Calculated properties

Q: What does r2SCAN0 give for Cd5Be3S7Te in Cm?
A: The computed band gap E_g is 3.3 eV.

Q: What does HSE06 hybrid DFT give for AgGa5S8 in P-42m?
A: The computed band gap E_g is 2.3 eV.

Q: What does HSE06 hybrid DFT give for LiFeP3O9 in P212121?
A: The computed band gap E_g is 4.2 eV.

Q: What does HSEsol give for the (110) facet of YTaN2O in Pmc21 (slab thickness = 6.3 Å)?
A: The computed band gap E_g is 3.2 eV.
As measured, bulk YTaN2O (alloy, Pnma) has a band gap of 2.1 eV (diffuse reflectance).

Q: What does evGW@r2SCAN give for In4Al2P3Sb2As in R3 (-2.25% (10-10) biaxial strain, out-of-plane dimension fixed)?
A: The computed band gap E_g is 0.6 eV.

Task: estimate the HSE06 hybrid DFT result for WMoTe2Se2 in P3m1.
Answer: computed band gap E_g 0.6 eV

Q: What does HSE06 hybrid DFT give for Sr3Sn2O7 in I4/mmm?
A: The computed band gap E_g is 3.9 eV.

Task: estimate the OFR2 result for Ba2Cu2PSbF2 in P4mm.
Answer: computed band gap E_g 0.0 eV

Q: What does HSE06+D3(BJ) give for Sn2N2BrI in Pmm2?
A: The computed band gap E_g is 1.9 eV.

Q: What does HSE06 hybrid DFT give for Ba3NbP3O in Pnma?
A: The computed band gap E_g is 1.7 eV.

Task: estimate the HSE06 hybrid DFT result for Ba2AsBr in R-3m.
Answer: computed band gap E_g 1.8 eV

Task: estimate the HSE06+D3 result for C16H8F6O6S2 in P-1 (at 1.5 GPa).
Answer: computed band gap E_g 2.6 eV

Task: estimate the HSE06 hybrid DFT result for SrPbV2O8 in P-3.
Answer: computed band gap E_g 3.9 eV

Q: What does r2SCAN meta-GGA give for pyrochlore Sm2Sn2O7 (remark: 4f levels left out)?
A: The computed band gap E_g is 3.6 eV.

Q: What does SOGGA give for chalcopyrite LiGaSe2?
A: The computed band gap E_g is 2.1 eV.
In experiments on LiGaSe2 (I-42d), the band gap is 3.4 eV (powder, optical band gap).

Task: estimate the HSE06 hybrid DFT result for a random alloy of Fe0.5Sc0.5F3 in R-3c.
Answer: computed band gap E_g 5.4 eV